Calculated properties

## HfTiN₂ (R-3m)
DFT-r2SCAN results
volume: 10.6 Å³/atom

## BaLaSe2 (R-3m)
DFT-r2SCAN results
volume: 31.9 Å³/atom

## 3R β-CuCNS, -0.8% uniaxial strain along [11-20]
DFT-PBEsol results
volume: 16.6 Å³/atom
observed: unstrained CuCNS (Pbca): volume = 16.53 Å³/atom (diffraction)

## Cu₆TiNbTe₈ (P-4m2)
r²SCAN+rVV10 results
volume: 25.5 Å³/atom

## Ca₄RuSi (P4/nmm)
DFT-PBEsol results
volume: 30.5 Å³/atom

## AlNb₃O₆ (P-1)
DFT-r2SCAN results
volume: 13.6 Å³/atom

## La₈GeTe₄S₃ (R-3m)
r²SCAN+rVV10 results
volume: 30.1 Å³/atom

## K₂CuBr₂Cl₂ (Fmmm)
r²SCAN+U+rVV10 results
volume: 29.8 Å³/atom